Simulation summary

- Na4FeCl6F (F-43m): HSE06 hybrid DFT theoretical band gap 3.22 eV
- InMnGaF6 (#149), +1.5% biaxial strain in the (0001) plane: GW (G0W0@r²SCAN) theoretical band gap 6.17 eV
- molybdenum trioxide (#217): r²SCAN+U theoretical band gap 1.67 eV [measured: MoO3 (Pnma): band gap 2.9 eV]
- ZrNbAs2 (#186): optB88-vdW theoretical band gap 0.00 eV
- Ag3NbTe2Se2 (#35): DD-RSH-CAM with spin-orbit coupling theoretical band gap 2.01 eV
- gallium(II) sulfide (#166), +2.4% uniaxial strain along [11-20], other dimensions held: B3PW91 theoretical band gap 2.67 eV [measured: GaS (3-layer polytype, R-3m): band gap 2.55 eV (film, room-temperature photoluminescence)]
- Mn2SnS4 (#10): HSE06 hybrid DFT theoretical band gap 0.00 eV
- Rb4K2Fe2O5 (C2/m): HSE06 hybrid DFT theoretical band gap 2.66 eV
- AgCu2In5 (#8), -1.6% biaxial strain in the (001) plane: HSE06 hybrid DFT theoretical band gap 0.00 eV
- WSn4C5 (#156): BEEF-vdW theoretical band gap 0.00 eV
- Sr2Cu3Ga (#69): r2SCAN meta-GGA theoretical band gap 0.00 eV
- RbAgCeCl6 (#163): r²SCAN+rVV10 theoretical band gap 0.79 eV
- orthorhombic barium disilicide, at 8 GPa: r2SCAN meta-GGA theoretical band gap 0.66 eV [measured: BaSi2 (Pnma) at ambient pressure: band gap 1.3 eV]
- Hf6InN (#148): r2SCAN meta-GGA theoretical band gap 0.00 eV
- K2Hf3O6(O2) (#11): r²SCAN0 theoretical band gap 5.21 eV
- K3Sb2Cl9 (Pnma): HSE06 hybrid DFT theoretical band gap 3.59 eV
- ordered MgSe0.25Te0.75 (#6): TASK theoretical band gap 4.34 eV
- ordered CuIn0.5Al0.5Se2 (#82): r2SCAN meta-GGA theoretical band gap 0.69 eV
- NiSbO2 (#20), spins alternating (001) planes: DFT-LDA theoretical band gap 0.00 eV
- Na2HgSiS2Se2 (#42): r2SCAN meta-GGA theoretical band gap 1.09 eV
- Hf2CuIn (#139): SOGGA theoretical band gap 0.00 eV
- monoclinic dinitrogen tetroxide (#14): HSE06 hybrid DFT theoretical band gap 4.20 eV
- Rh5Co (#164): HSE06 hybrid DFT theoretical band gap 0.00 eV
- half-Heusler TiPtGe (F-43m), +2% uniaxial strain along [001]: r2SCAN meta-GGA theoretical band gap 1.04 eV
- silver aluminate (#122): DSH theoretical band gap 3.45 eV [measured: AgAlO2 (orthorhombic β, Pna21): band gap 2.95 eV]
- NiGa3V4O16 (#2): r²SCAN+U theoretical band gap 0.81 eV
- NiAuF (#36): r2SCAN meta-GGA theoretical band gap 0.00 eV
- ZrGeO4 (I41/a), at 5 GPa: GGA-PBEsol theoretical band gap 4.02 eV
- TiCuSi (Pnma): r2SCAN meta-GGA theoretical band gap 0.00 eV
- SiCCl3F3 (#12): HSE06 hybrid DFT theoretical band gap 7.75 eV
- Cu2CdSiSeS3 (#8): HSE06 hybrid DFT theoretical band gap 2.13 eV
- ScNi2Sb (#194): HSE06 hybrid DFT theoretical band gap 0.00 eV